First-principles data

Formula & Symmetry & Method & Result & observed \\
\hline
Bi$_{3}$Ni$_{3}$Ti$_{2}$Na & Imm2, #44 & r2SCAN & theoretical smallest valence-to-conduction band separation at the same k-point 0.76 eV & - \\
Co2NiAl & P4/mmm & r2SCAN & enthalpy of formation -0.25 eV atom⁻¹ & - \\
Nd14Ti15O39S12 & Cmm2 & r2SCAN, of the electrons alone, at long wavelengths & index of refraction 2.436; birefringence Δn 0.048 & - \\
Mo$_{6}$InS$_{8}$ Chevrel phase & - & r2SCAN & ρ$_{calc}$ 5.65 g/cm³; decomposition energy (negative if stable) 14 meV/atom; E$_{coh}$ 4.74 eV atom⁻¹; density of states at the Fermi level 0.49 per eV per atom & - \\
boron nitride & P$\bar{6}$m2, #187 & r2SCAN & atomic volume 20.8 Å³/atom & BN (F-43m): volume 5.91 Å³/atom (diffraction) \\
CdRbSbTe$_{3}$ & Cmc2$_{1}$, #36 & r2SCAN+rVV10 & theoretical E$_{gap}$ 0.63 eV & - \\
Ni$_{2}$CuF$_{6}$ & C2/m, #12 & PBE & ρ$_{calc}$ 4.68 g/cm³; decomposition energy (negative if stable) 38 meV/atom; E$_{coh}$ 3.83 eV atom⁻¹ & - \\
InBe$_{2}$LiTe$_{4}$ & I$\bar{4}$, #82 & HSEsol & net magnetic moment μ 0.00 μB/atom & - \\
palladium difluoride & I4$_{1}$/amd, #141 & r2SCAN & enthalpy of formation -1.34 eV atom⁻¹ & PdF2 (phase not stated): formation enthalpy -468.6 kJ/mol (298.15 K) \\
cubic AlLiK$_{2}$F$_{6}$ & - & r2SCAN+rVV10 & net magnetic moment μ 0.00 μB/atom & - \\
In$_{2}$RhBa & Cmcm, #63 & r2SCAN, for the best-conducting or the mean polarisation & energy of the first plasmon for the polarisation of highest conductivity or averaged over polarisations 10.73 eV & - \\
ScNiSi & P4/nmm & r2SCAN & theoretical E$_{gap}$ 0.00 eV & - \\